{"formula": "Al2Ga3N4P", "sg": "R3m", "case": "under uniaxial strain of +2.4% in the [0001] direction", "xc": "PET-OMAD-S (machine-learned potential)", "V/N [Å^3/atom]": 12.6}
{"formula": "Ga5ZnSc", "sg": "P4/mmm", "xc": "r²SCAN", "electric field gradient Vzz at Sc [×10²¹ V/m²]": -0.58, "Sc quadrupolar asymmetry parameter ηQ": 0.00, "Sc quadrupolar coupling constant CQ (absolute value) [MHz]": 3.09, "max. NQR freq. (Sc) [MHz]": 0.663, "electric field gradient Vzz at Zn [×10²¹ V/m²]": 0.74, "Zn quadrupolar asymmetry parameter ηQ": 0.00}
{"formula": "Al3CoTi2", "sg": "P63/mmc", "xc": "r²SCAN", "worst-axis resistivity scaling figure of merit ρ0 × λ [×10⁻¹⁶ Ω m²]": 24.2, "charge-current spin polarization Pj [%]": 22}
{"formula": "Si2CN4", "sg": "Aea2", "case": "tin substituting for carbon (Sn_C), assuming phase equilibrium with the bulk decomposition products", "xc": "r2SCAN with HSE06 band edges", "remark": "further charges may be stable", "defect formation energy at mid-gap [eV]": 4.18}
{"formula": "NaTlS2O8", "sg": "C2/m", "case": "(001) slab", "xc": "HSE06, as a correction to r2SCAN+rVV10", "remark": "about 2.0 eV more on a face of like energy", "HSE06 depth of the valence band maximum below the vacuum level [eV]": 7.17, "surface HSE06 electron affinity [eV]": 3.38}
{"formula": "Sn5Se4", "sg": "P21/c", "xc": "r2SCAN+rVV10", "electron density-of-states effective mass [m0]": 0.62, "NC (300 K) [per cm³]": 1.2e+19, "energy separation to the next conduction band [eV]": 0.38, "hole mass [m0]": 0.33, "hole DOS effective mass [m0]": 0.89, "NV (300 K) [per cm³]": 2.1e+19}
{"formula": "GaIn7P8", "sg": "F-43m", "xc": "r2SCAN+rVV10", "avg. Bader charge (In) [e]": 0.96, "avg. Bader charge (Ga) [e]": 0.92, "avg. Bader charge (P) [e]": -0.96}
{"formula": "Ag2Sr2S2Se", "sg": "C2/m", "xc": "LDA (VWN)", "computed E_gap [eV]": 0.89}
{"formula": "gallium mononitride", "case": "+2% isotropic strain within the (10-10) plane", "xc": "Tersoff (force field)", "remark": "without LO-TO splitting", "maximum zone-center phonon frequency (no LO-TO splitting) [cm-1]": 766, "measured": "unstrained GaN (P63mc): highest zone-centre phonon = 692 cm⁻¹ (300 K, inelastic x-ray scattering)"}
{"formula": "TiCr4La4BaO15", "sg": "C2/c", "xc": "r2SCAN+U", "Cr 3d electron count per atom (filled states)": 4.1, "centroid of the occupied Cr 3d PDOS (E_VBM = 0) [eV]": -2.32, "Ti 3d electron count per atom (filled states)": 1.9, "centroid of the occupied Ti 3d PDOS (E_VBM = 0) [eV]": -4.26, "O 2p electron count per atom (filled states)": 4.9, "centroid of the occupied O 2p PDOS (E_VBM = 0) [eV]": -3.18}
{"formula": "Y3Ni4In2", "sg": "C2/m", "xc": "r²SCAN", "elastic constant C44 [GPa]": 52.1, "elastic constant C55 [GPa]": 33.9, "elastic constant C66 [GPa]": 36.0, "elastic constant C15 [GPa]": -1.3, "elastic constant C25 [GPa]": 5.7, "elastic constant C35 [GPa]": 8.9}
{"formula": "BaTiO3/KNbO3 on Ba0.5Pb0.5Sn0.5Ti0.5O3(001)", "xc": "a dielectric-dependent hybrid + SOC", "hole barrier from the first layer into the second layer [eV]": 0.034, "computed band gap Eg of the first layer [eV]": 3.131, "computed band gap Eg of the second layer [eV]": 2.825}
{"formula": "Sm3NdS6", "sg": "P21/m", "xc": "r2SCAN+rVV10 shifted to the HSE06 gap", "na(589 nm)": 2.69, "nb(589 nm)": 2.72, "refractive index along c* at a wavelength of 589 nm": 2.73}
{"formula": "MnTi2P3O12", "sg": "R-3c", "xc": "r2SCAN+U", "shortest P–O distance [Å]": 1.53, "shortest Ti–O distance [Å]": 1.92, "shortest Mn–O distance [Å]": 2.23}
{"formula": "InYN2", "sg": "I41/amd", "xc": "PBEsol", "C13 [GPa]": 124.5, "C33 [GPa]": 315.2, "C44 [GPa]": 112.1, "ν_VRH": 0.257, "longitudinal sound velocity vl (polycrystalline) [km/s]": 6.481, "vt (polycrystal) [km/s]": 3.704}
{"formula": "bilayer with InSe on top of GeH", "xc": "r2SCAN+rVV10", "binding energy per unit area [meV/Å²]": 7.89, "interlayer distance [Å]": 2.687, "interfacial dipole shift [eV]": 0.004}